Bi4Se3 (R-3m): theory against experiment

Entropy at 300 K. Calculations give 343.4 J/(K mol Bi4Se3) with PBEsol. Experiment gives 391 J/(mol K) (standard entropy, powder, 298 K, EMF of concentration cells).

Lattice constant c. Calculations give 39.49 Å with PBEsol. Experiment gives 40 Å (hexagonal axes, R-3m, single crystal, X-ray diffraction), 39.97 Å (laitakarite type) and 39.9 Å (single crystal).

Volume. Calculations give 31.59 Å³/atom with PET-OMat-S (machine-learned potential), 31.68 Å³/atom with r²SCAN, 29.61 Å³/atom with PBEsol, 30.3 Å³/atom with WC, 30.47 Å³/atom with vdW-DF3-opt2, 28.7 Å³/atom with HSE06+D3, 29.55 Å³/atom with PET-OMAD-S (machine-learned potential), 32 Å³/atom with PBE, 27.44 Å³/atom with GFN1-xTB (tight binding) and 34.39 Å³/atom with LAK. Measurements give 30.08 Å³/atom (diffraction).